DFT results

* Mn5B3 (I4/mcm): DFT-r2SCAN u_rms of Mn along c at 298 K 0.057 Å, √⟨u_⊥c²⟩ of Mn at 298 K 0.053 Å, u_rms of B along c at 298 K 0.074 Å, √⟨u_⊥c²⟩ of B at 298 K 0.063 Å
* FePd4Cu3 (C2/m): DFT-r2SCAN DOS at E_F 0.45 per eV per atom
* tetragonal CaTiO3 (I4/mcm), (100) face, terminated by O over CaTiO: DFT-r2SCAN change in distance of the outermost O atoms from the slab midplane on relaxation -0.10 Å
* PuSi2 (P6/mmm): DFT-r2SCAN (remark: not the ground state; doubtful: the cell isn't fully relaxed) volume 18.5 Å3/atom [observed: PuSi2 (I41/amd): volume = 17.99 Å³/atom (diffraction)]
* Sn3GeO5 (P21): DFT-HSE06 electronic contribution to the dielectric constant 5.23, RI 2.29, linear birefringence 0.071, sub-gap reflectivity R 0.153, electronic polarisability 20.7 Å³ per formula unit
* Au1 La1 Se2 (C2/m), -3% (001) biaxial strain, out-of-plane dimension fixed: DFT-PBEsol (remark: doubtful) mean electronic dielectric constant ε_∞ 9.765, static refractive index n(0) averaged over directions 3.125
* Ba2 O6 Ta1 Y1 (Fm-3m), O-site N (N_O): DFT-HSE06 (remark: The perfect crystal gains by a distortion that a defect or a carrier set off in another calculation, so it is probably unstable at 0 K, and these numbers are for the undistorted form) transition level ε(+3/+2) measured from the VBM 0.83 eV, transition level ε(+3/+2) measured down from the CBM 4.13 eV, transition level ε(0/−1) measured from the VBM 1.84 eV, transition level ε(0/−1) measured down from the CBM 3.12 eV
* 3R-MoTe2 (R3m): r2SCAN+rVV10 and r2SCAN frequency of the most intense IR-active phonon 238 cm⁻¹, maximum IR mode intensity 269 km/mol, total IR intensity 296 km/mol, maximum polar LO phonon wavenumber 293 cm⁻¹